{"compound": "InC2N3", "space_group": "P-1", "method": "optB86b-vdW", "E_f [eV atom⁻¹]": 0.28}
{"compound": "titanium manganese hydride (TiMnH4)", "space_group": "I41/amd", "method": "PBEsol", "E_f [eV atom⁻¹]": -0.30}
{"compound": "Ho3S4", "space_group": "I-43d", "method": "PBE", "E_f [eV atom⁻¹]": -1.98}
{"compound": "TaRhSb", "space_group": "Pnma", "method": "r²SCAN", "E_f [eV atom⁻¹]": -0.22}
{"compound": "PdGeF8", "space_group": "C2", "method": "r²SCAN", "E_f [eV atom⁻¹]": -1.92}
{"compound": "Ca-Mg-Sn compound CaMg2Sn2", "space_group": "I4/mmm", "method": "r²SCAN", "E_f [eV atom⁻¹]": -0.35}
{"compound": "dysprosium iridium antimonide (Dy3Ir3Sb2)", "space_group": "Cmcm", "method": "PBE", "E_f [eV atom⁻¹]": -0.76}
{"compound": "sodium bismuth titanium oxide (NaBiTi2O6)", "space_group": "R3", "method": "HSE06", "E_f [eV atom⁻¹]": -2.49}
{"compound": "silver bismuth telluride (AgBiTe2)", "space_group": "R-3m", "method": "HSE06", "E_f [eV atom⁻¹]": -0.20}
{"compound": "CuSbS2", "space_group": "Pnma", "method": "HSE06+D3", "E_f [eV atom⁻¹]": -0.33, "experiment": "formation enthalpy = -126.9 kJ/mol (powder, 298 K, EMF with a Cu+ solid electrolyte)"}
{"compound": "HgInSbTe", "space_group": "Pmm2", "method": "r2SCAN+rVV10", "E_f [eV atom⁻¹]": -0.18}
{"compound": "Fe-Al compound FeAl2", "space_group": "Fm-3m", "method": "r²SCAN", "E_f [eV atom⁻¹]": 0.06, "experiment": "FeAl2 (P-1): formation enthalpy = -0.28187 eV/atom (298 K)"}
{"compound": "RbInClF3", "space_group": "Cmcm", "method": "r²SCAN", "E_f [eV atom⁻¹]": -2.59}
{"compound": "ReO2F", "space_group": "Imma", "method": "vdW-DF-cx", "E_f [eV atom⁻¹]": -1.78}
{"compound": "double perovskite Cs2AgAsCl6", "space_group": "Fm-3m", "method": "HSE06+D3", "E_f [eV atom⁻¹]": -1.42}
{"compound": "thorium vanadium oxide (ThV2O6)", "space_group": "C2/m", "method": "r²SCAN", "E_f [eV atom⁻¹]": -3.10}
{"compound": "Ba2PbWO6", "space_group": "C2/m", "method": "HSE06", "E_f [eV atom⁻¹]": -2.33}
{"compound": "Nb2HfCN2", "space_group": "I4/mmm", "method": "PBE", "remark": "doubtful: it includes the strain energy of another functional's geometry", "E_f [eV atom⁻¹]": -1.11}
{"compound": "scandium molybdenum silicide (Sc2Mo3Si3)", "space_group": "I4/m", "method": "r2SCAN+rVV10", "E_f [eV atom⁻¹]": -0.57}
{"compound": "ordered Mg0.25Zn0.75Te", "space_group": "P-43m", "method": "r2SCAN+D3(BJ)", "remark": "doubtful: it includes the strain energy of another functional's geometry", "E_f [eV atom⁻¹]": -0.64}
{"compound": "Rb2Zn2AsP", "space_group": "P-6m2", "method": "r²SCAN", "E_f [eV atom⁻¹]": -0.56}
{"compound": "TaRuAl2", "space_group": "I-4m2", "method": "SevenNet-0 (machine-learned potential)", "E_f [eV atom⁻¹]": -0.48}
{"compound": "Fe-Pt-Sn compound FePtSn2", "space_group": "P-3m1", "method": "PBE", "E_f [eV atom⁻¹]": -0.22}
{"compound": "rubidium calcium osmium oxide (RbCaOsO4)", "space_group": "P4/nmm", "method": "r²SCAN", "E_f [eV atom⁻¹]": -1.93}